Computed values

Compound & Symmetry & Case & Method & Remark & Result & lab value \\
\hline
largely disordered LaMo on amorphous Al2O3 with 7 O/nm² between them & - & - & DFT-r2SCAN & a learned potential made the glass; this method failed its lab check & effective metal work function 2.956 eV & - \\
WMo$_{2}$Te$_{2}$Se$_{4}$ & No. 156 & Se monovacancy (V$_\text{Se}$), Wyck. 1a, frac. coords. 0 0 0.39 & r2SCAN+rVV10 with HSE06 band edges & - & (0/-) charge transition level above the VBM 0.55 eV; (0/-) charge transition level below the CBM 0.31 eV & - \\
ordered Hf$_{0.75}$Ti$_{0.25}$O$_{2}$ & No. 215 & - & DFT-PBEsol & - & B$_{0}$ 235 GPa & - \\
TmP5 & P21/m & (10-2) surface, ending in half a plane of P over TmP2, from the bulk band edges & DFT-r2SCAN & 4f levels left out & surface IP 5.25 eV & - \\
Hf$_{0.938}$Cr$_{0.062}$O$_{2}$ & No. 14 & chemically disordered alloy & DFT-r2SCAN & - & average first-neighbour Hf–O interatomic distance 2.14 Å; average first-neighbour Cr–O interatomic distance 2.05 Å & - \\
ordered CoIr$_{2}$Ga$_{0.5}$Al$_{0.5}$ & No. 123 & - & DFT-PBEsol & - & polycrystalline longitudinal elastic wave velocity v$_{l}$ 4.880 km/s; polycrystalline transverse sound velocity 2.290 km/s; θ$_{D}$ from the mean sound velocity 325.7 K & - \\
RhAs$_{2}$O$_{6}$ & No. 12 & - & DFT-r2SCAN & - & average spin moment per Rh atom including induced moments 1 Bohr magnetons & - \\
BaAgAu$_{10}$ & No. 47 & - & DFT-r2SCAN & - & NN Au–Au separation 2.75 Å; nearest-neighbour Ag–Au distance 2.88 Å; nearest-neighbour Ba–Au distance 3.38 Å & - \\
ordered W$_{0.5}$Mo$_{0.5}$O$_{3}$ & No. 2 & - & r2SCAN+U, of the electrons alone, at long wavelengths & - & Δn 0.381; RI 2.293 & - \\
Cu3CrS4 & P-43m & at 300 K & DFT-r2SCAN & - & median heat-carrier MFP 110 nm; median group velocity v$_{g}$ of the heat carriers 2.1 km/s; τ$_{median}$ of heat-conducting phonons 49 ps & - \\
AgIn$_{3}$Bi & No. 11 & - & r2SCAN+rVV10 & - & unscreened Drude plasma energy 5.85 eV; minimum unscreened ħω_p over polarizations 4.69 eV; lowest volume plasmon energy E$_{p}$ 10.98 eV; quasi-static Q$_{LSPR}$ (−ε$_{1}$/ε$_{2}$) at 633 nm 0.96; solar-weighted absorptance of an optically thick sample 20 %; visible light transmittance of a 10 nm film 13 % & - \\
YScZn$_{4}$ & No. 191 & - & DFT-r2SCAN & metallic, and in good metals electrons carry most of the heat & Pugh ratio (K/G) 1.44; longitudinal speed of sound 5.15 km/s; shear wave velocity 3.09 km/s; average sound velocity 3.42 km/s; Θ$_{D}$ 384 K; minimum lattice thermal conductivity 0.90 W/mK & - \\
Y$_{4}$PtSn$_{8}$ & No. 25 & - & DFT-r2SCAN & - & Drude plasma energy ħΩ_p 3.74 eV; Fermi-surface rms average of v$_{F}$ 6.36 ×10⁵ m/s; bulk resistivity × electron mean free path 23.9 ×10⁻¹⁶ Ω m²; smallest principal plasma frequency 2.13 eV; ħω_p (max) 4.59 eV; electrical resistivity times electron mean free path (ρ·λ) for transport along the best axis 16.5 ×10⁻¹⁶ Ω m² & - \\
Fe6Cu3PdNi2 & P4/mmm & -2.25% biaxial strain in the (001) plane, other dimensions held & HISS & - & magnetic moment per atom 1.66 μ_B/atom & - \\
CsBa$_{7}$Bi$_{3}$Se$_{3}$ & No. 146 & - & r2SCAN+rVV10 & - & magnetic moment per atom 0.00 μ_B/atom & - \\
Na$_{3}$As(10$\bar{1}$1) (P6$_{3}$/mmc)/RbBr(100) (Fm$\bar{3}$m) interface & - & - & r2SCAN+rVV10 & - & interface separation energy 0.318 J m-2; d$_{min}$ (film–substrate) 2.92 Å; interfacial dipole shift 0.525 eV & - \\
K$_{6}$SBr$_{2}$Cl$_{2}$ & No. 12 & - & r2SCAN+rVV10 & - & conduction-band density-of-states effective mass 0.56 mₑ; effective density of states in the conduction band at 300 K 1.1e+19 per cm³; spacing of the two lowest CBs 2.17 eV; valence-band density-of-states effective mass 19 mₑ; effective density of states for holes at T = 300 K 2.1e+21 per cm³; splitting of the top two valence bands 0.01 eV & - \\
HfS$_{2}$ & No. 227 & Hf monovacancy (V$_\text{Hf}$) & DFT-HSE06 & - & (2+/0) charge transition level above the VBM 0.60 eV; (2+/0) charge transition level below the CBM 0.83 eV; (0/2-) charge transition level above the VBM 1.07 eV; (0/2-) charge transition level below the CBM 0.37 eV; (2-/4-) charge transition level above the VBM 1.21 eV; (2-/4-) charge transition level below the CBM 0.22 eV & - \\
Sr2AlSiP & P21/m & - & HSE06+SOC & - & thermoelectric power of the undoped crystal at 600 K with density-of-states scattering 505 uV/K; thermoelectric power of the undoped crystal at 900 K with density-of-states scattering 337 uV/K & - \\
SrSnO$_{3}$ & No. 74 & - & rigid-ion Morse (force field) & - & volume per atom 13.4 A^3/atom & SrSnO3 (Pnma): volume 13.13 Å³/atom (diffraction) \\
Sr$_{5}$Sn$_{2}$P$_{6}$ & No. 55 & - & r2SCAN+rVV10 & - & nearest-neighbour Sn–P distance 2.50 Å; nearest-neighbour Sr–P distance 3.02 Å & - \\
C16H17NO3S2 & P-1 & - & r2SCAN+rVV10 & - & volume per atom 9.5 A^3/atom & - \\
HfSnGe$_{2}$O$_{8}$ & No. 12 & - & SOGGA11-X & - & calculated minimum direct band gap 5.905 eV & - \\
Ca$_{2}$FeO$_{3}$Cl & No. 129 & (100) facet, Ca$_{2}$FeO$_{3}$Cl termination above Ca$_{2}$FeO$_{3}$Cl & r2SCAN+U & - & surface energy γ 0.87 J m-2 & - \\
KGaTe2 & Fdd2 & - & r2SCAN+rVV10 & - & formation energy from the elements -0.79 eV per atom & - \\
Ti$_{2}$AgSn & No. 123 & - & DFT-r2SCAN & - & logarithmic volume derivative of the magnetic moment 0.73; bulk modulus (K) 112 GPa & - \\
Hf$_{3}$NbO$_{8}$ & No. 115 & ε$_{biax}$ = -2.25% in the (001) plane, all other strains zero & rev-vdW-DF2 & - & strain energy per atom 22.17 meV/atom; average in-plane stress (tensile positive) -15.35 GPa & - \\
YRu2Si2 & I4/mmm & - & DFT-r2SCAN & - & pressure coefficient of the highest-frequency mode 2.9 cm-1/GPa; γ$_{i}$ of the highest-frequency mode 1.14; minimum mode Grüneisen parameter γ$_{min}$ (ω ≥ 50 cm-1) 0.75; bulk modulus B 158 GPa & - \\
Y$_{2}$ZnAl & No. 225 & neutral Al monovacancy (V$_\text{Al}$), 32-site supercell, all Δμ = 0 relative to the elemental phases & PET-OMAD-S (machine-learned potential) & - & formation energy 1.49 eV & - \\
Sc$_{2}$HfAlC & No. 123 & - & DFT-r2SCAN & - & Fermi-level DOS including spin-orbit effects 0.37 per eV per atom; E$_{coh}$ with spin-orbit coupling 5.71 eV per atom & - \\
C$_{12}$H$_{12}$F$_{6}$N$_{4}$Si & No. 2 & - & r2SCAN+rVV10 & - & shear modulus 9.1 GPa; E 24.7 GPa; Poisson's ratio ν 0.36; calculated density 1.89 g cm⁻³; bulk modulus (K) 23.2 GPa; universal anisotropic index 13 & - \\
TiTa$_{2}$W$_{4}$ & No. 12 & (001) facet, 7.1 Å slab & PBEsol+DMFT & - & largest long-lived d-shell local moment in the paramagnetic state 0.078 Bohr magnetons; largest unscreened (instantaneous) d-shell local moment 1.571 Bohr magnetons; mass enhancement factor 1.011 & - \\